Computed values

Ni9CuO10 (space group P-1)
functional: r²SCAN+U shifted to the HSE06 gap
refractive index n (λ → ∞): 2.17
electronic contribution to the dielectric constant: 4.71
n at 589 nm: 2.25
optical anisotropy Δn in the long-wavelength limit: 0.095
birefringence Δn at 589 nm: 0.147
Vd: 16

sodium tetrasulfide (space group I-42d)
functional: r²SCAN shifted to the HSE06 gap
refractive index n (λ → ∞): 2.11
electronic contribution to the dielectric constant: 4.47
n at 589 nm: 2.23
optical anisotropy Δn in the long-wavelength limit: 0.225
birefringence Δn at 589 nm: 0.278
Vd: 13

CrAg5Cl8 (space group Cmmm)
functional: r²SCAN+U shifted to the HSE06 gap
refractive index n (λ → ∞): 1.95
electronic contribution to the dielectric constant: 3.79
n at 589 nm: 2.00
optical anisotropy Δn in the long-wavelength limit: 0.031
birefringence Δn at 589 nm: 0.035
photon energy hν at the 1 per micron onset of direct absorption: 3.04 eV

Zr2MnTl2Se6 (space group C2/m)
functional: r²SCAN+rVV10 shifted to the HSE06 gap
refractive index n (λ → ∞): 3.10
electronic contribution to the dielectric constant: 9.62
n at 589 nm: 3.44
optical anisotropy Δn in the long-wavelength limit: 0.073
birefringence Δn at 589 nm: 0.420
photon energy hν at the 1 per micron onset of direct absorption: 1.60 eV

TbCsTe2 (space group P63/mmc)
functional: r²SCAN+rVV10 shifted to the HSE06 gap
refractive index n (λ → ∞): 2.48
electronic contribution to the dielectric constant: 6.15
n at 589 nm: 2.77
optical anisotropy Δn in the long-wavelength limit: 0.107
birefringence Δn at 589 nm: 0.203
photon energy hν at the 1 per micron onset of direct absorption: 2.77 eV

Ga2Se3 (space group C2/m)
functional: r²SCAN+rVV10 shifted to the HSE06 gap
refractive index n (λ → ∞): 2.66
electronic contribution to the dielectric constant: 7.10
n at 589 nm: 2.94
optical anisotropy Δn in the long-wavelength limit: 0.298
birefringence Δn at 589 nm: 0.440
photon energy hν at the 1 per micron onset of direct absorption: 2.30 eV
measured: Ga2Se3 (F-43m): refractive index 2.7 (Wemple-DiDomenico fit to the index from reflectance below the gap); Ga2Se3 (phase not stated): electronic permittivity 8.9

cubic double perovskite MoZnSr2O6
functional: r²SCAN shifted to the HSE06 gap
refractive index n (λ → ∞): 2.20
electronic contribution to the dielectric constant: 4.86
n at 589 nm: 2.30
Vd: 17
photon energy hν at the 1 per micron onset of direct absorption: 3.68 eV
calculated excess of the optical onset over the energy gap: 0.14 eV

CuBa2NaH6 (space group Fm-3m)
functional: r²SCAN shifted to the HSE06 gap
refractive index n (λ → ∞): 2.41
electronic contribution to the dielectric constant: 5.81
n at 589 nm: 2.77
photon energy hν at the 1 per micron onset of direct absorption: 1.80 eV
calculated excess of the optical onset over the energy gap: 0.11 eV
photon energy hν at the 10 per micron onset of direct absorption: 2.64 eV